La4Rh3Ga (Pmm2, No. 25) was studied in r2SCAN meta-GGA, where its interband contribution to ε_2 at 0.5 eV equals 68, its interband contribution to ε_2 at 0.75 eV equals 48, its interband contribution to ε_2 at 1 eV equals 38, its interband contribution to ε_2 at 1.25 eV equals 28, its interband contribution to ε_2 at 1.5 eV equals 24 and its interband contribution to ε_2 at 2 eV equals 23.
Within DFT-LDA, ordered Sn0.4Ge0.6 (Imm2, No. 44) (remark: doubtful: it includes the strain energy of another functional's geometry) is found to have a ΔH_f of 0.05 eV atom⁻¹.
Cs2PtC2 (P-3m1, No. 164) was studied in PET-OMAD-S (machine-learned potential), where its cell volume per atom equals 28.0 Å³/atom. As measured, it has a volume of 28.71 Å³/atom (diffraction).
A zirconium–oxygen divacancy (VZr–VO) in ordered Hf0.5Zr0.5O2 (Pc, No. 7) (ordered mixed crystal) was studied in HSE06 hybrid DFT (remark: v_O–v_Zr(-6) may not be converged), where its μ_spin(q = -6) equals 0 Bohr magnetons.